Experimental results

compound & method & cell volume [Å³] \\
\hline
Ba2Ca2Cu3O8 (I4/mmm, 30 atoms per cell) & experiment & 420 \\
CaF2 (Fm-3m, Z = 4, X-ray diffraction) & experiment & 158 \\
Ba2DyNbO6 (Fm-3m, 40 atoms per cell) & experiment & 604 \\
CrNb3S6 (sqrt3 x sqrt3 Cr-intercalated 2H-NbS2, P6322, Z = 2, 293 K, single crystal X-ray diffraction) & experiment & 346 \\
CeLiBi2 (tetragonal CeTX2 type, P4/nmm, 8 atoms per cell, 300 K, single crystal x-ray diffraction) & experiment & 219 \\
RbNiCl3 (P63/mmc, Z = 2, 20 K, indexing of a neutron Laue pattern) & experiment & 245 \\
YP (Fm-3m, 8 atoms per cell, diffraction) & experiment & 182 \\
Ti4AlN3 (hexagonal, P63/mmc, Z = 2, 1367 K) & experiment & 187 \\
NaAuF4 (KBrF4 type, I4/mcm, 24 atoms per cell, X-ray powder diffraction) & experiment & 334 \\
Ca2Al2SiO7 (gehlenite, P-421m, 24 atoms per cell) & experiment & 300 \\
Fe3P2H16O16 (C2/m, 74 atoms per cell, diffraction) & experiment & 620 \\
Ba2PCl (R-3m, hexagonal axes, 12 atoms per cell, diffraction) & experiment & 422 \\
Nb3Ga (Cr3Si type, Pm-3n, 8 atoms per cell, annealed) & experiment & 138 \\
K3ErV2O8 (P-3m1, Z = 1, single crystal, 293 K, single-crystal X-ray diffraction) & experiment & 228 \\
Sr2IrO4 (tetragonal layered perovskite, I41/acd, Z = 8, 13 K, diffraction) & experiment & 776 \\
Na2Sn(OH)6 (hexagonal, R-3, hexagonal axes, 45 atoms per cell, single crystal) & experiment & 434 \\
C8H36B6MgO2 (P21212, Z = 2, 193 K, diffraction) & experiment & 953 \\
Ba5Bi3 (Mn5Si3 type, P63/mcm, 16 atoms per cell, X-ray diffraction) & experiment & 692 \\
BeAl2O4 (Pnma, Z = 4, diffraction) & experiment & 227 \\
FePSe3 (R-3, hexagonal axes, 30 atoms per cell, single crystal) & experiment & 672 \\
Yb2AlSi2 (P4/mbm, Z = 2, diffraction) & experiment & 193 \\
SnBi6Te10 (R-3m, hexagonal axes, Z = 3, 300 K, powder XRD) & experiment & 1710 \\
PbClF (P4/nmm, 6 atoms per cell, diffraction) & experiment & 122 \\
BH4C6O2F3 (P-1, 32 atoms per cell, 100 K, diffraction) & experiment & 340 \\